DFT results

Dy5S7 in No. 12 by r2SCAN, for the best-conducting or the mean polarisation → lowest plasmon excitation energy (polarization-averaged or polarized along the best-conducting direction) 1.26 eV
K2Sr(O2)2 in No. 115 by DFT-r2SCAN → calculated direct gap Eg^dir 2.22 eV
hcp magnesium metal in No. 194 by vdW-DF2 → mean atomic volume 23 Å³ per atom [measured: volume = 23.79 Å³/atom (diffraction)]
ordered Cs0.5Li0.5I in No. 129 by DFT-HSE06 → E_form -1.5 eV per atom
Hg3Se2Br2 in No. 199 by r2SCAN+rVV10 → E_form -0.4 eV per atom
zinc-blende ZnSe in F-43m, +1% biaxial strain in the (111) plane by GW (G0W0 from PBE) → calculated lowest direct bandgap 2.251 eV [measured: unstrained ZnSe (cubic, F-43m): band gap = 2.8 eV]
LiBiTe2 in No. 166 by DFT-r2SCAN → conduction-band density of states effective mass 0.442 m_0, minimum directional electron effective mass 0.19 m_0, electron effective mass in the heaviest direction 0.58 m_0, energy separation to the next conduction band at the CBM 0.47 eV, density of states effective mass of holes mdh 2.259 m_0, effective hole mass mh* along the direction of smallest mass 0.569 m_0
CsSnICl2 in P4/mbm by r2SCAN+rVV10, averaged at 300 K → mean hole effective mass mh* 0.11 m_0
PbCuScS3 in No. 63 by DFT-r2SCAN → mass density 5.71 g cm⁻³, signed distance to the hull of all other phases (positive above) -1 meV/atom, crystal binding energy relative to isolated atoms 4.49 eV per atom
platinum in No. 225, +3% uniaxial strain parallel to [110] by DFT-r2SCAN → average DOS within approximately ±0.2 eV of the Fermi level 1.665 states/eV per atom, avg. Fermi velocity vF 4.468 10⁵ m/s, direction-averaged Drude plasma frequency 8.927 eV, product of resistivity and electron mean free path, averaged over directions 3.725 10⁻¹⁶ Ω m², energy relative to the unstrained structure 3.555 meV/atom, uniaxial stress (tension positive) 2.112 GPa [measured: unstrained Pt (Fm-3m): plasma energy = 5.15 eV (Drude fit by eye to infrared optical constants)]
CuAu-ordered Ga0.5Al0.5N in No. 115, +1% (001) biaxial strain by PBE+D3 → calculated band gap 2.7 eV
ordered PtGe0.5Si0.5 in No. 26 by DFT-r2SCAN → lattice parameter a 3.661 Å, b lattice parameter 6.051 Å, cell length c 5.703 Å, mass density 12.90 g cm⁻³, avg. NN distance rNN 2.432 Å, mean bond length at the Pt site for 10-fold coordination 2.719 Å
yttrium mononitride in No. 194, Si substitutional on N, on 1 of 24 sublattice sites by HSE03 → calculated widest gap in the density of states around EF 0.815 eV, calculated energy gap between occupied and unoccupied states 0.815 eV, M_tot per cell 1 μ_B, largest single-site spin moment (m_max) 0.213 μ_B [measured: undoped YN (Fm-3m): band gap = 1.5 eV]
half-Heusler VFeSb, in the unit cell of NbFeSb by WC → magnetic moment per atom 0.0 μ_B/atom
disodium oxide in No. 225 by DFT-PBEsol → mean atomic volume 14 Å³ per atom [measured: volume = 14.25 Å³/atom (diffraction)]
CuSe2 in Pa-3, (001) surface, 9.1 Å film by DFT (LDA) → E_vac − EF 5.2 eV
MgHgZnTe3 in Imm2, +2% uniaxial strain along [010], other dimensions held by DFT-PBEsol → harmonic mean of the directional hole effective masses 0.158 m_0, energy relative to the unstrained structure 2.484 meV/atom, uniaxial stress (tension positive) 1.327 GPa
Ba2PtBi4 in No. 38 by DFT-r2SCAN → mean atomic volume 34 Å³ per atom
barium monosilicide in No. 63 by DFT-PBEsol → average DOS within approximately ±0.2 eV of the Fermi level 0.349 states/eV per atom, avg. Fermi velocity vF 3.340 10⁵ m/s, direction-averaged Drude plasma frequency 2.057 eV, product of resistivity and electron mean free path, averaged over directions 48.72 10⁻¹⁶ Ω m²
Ti3O in No. 182 by PBEsol with the coupling to phonons → linear specific heat coefficient 13.93 mJ/(mol K²)
NbMo2Al in P4/mmm by DFT-PBEsol → mass density 8.203 g cm⁻³, avg. NN distance rNN 2.703 Å, lattice parameter a 3.322 Å, cell length c 5.718 Å, mean distance d_avg of the 14 nearest atoms from the Mo site 2.930 Å
silver chloroplatinate in No. 225 by DFT-PBEsol (remark: doubtful) → mean electronic dielectric constant ε∞ 5.085, long-wavelength refractive index n∞ averaged over polarisation directions 2.255
MoAlB MAB phase in No. 63 by DFT (LDA) → average DOS within approximately ±0.2 eV of the Fermi level 0.230 states/eV per atom
Cs4CaSb2 in R-3m by DFT-PBE → calculated direct gap Eg^dir 0.32 eV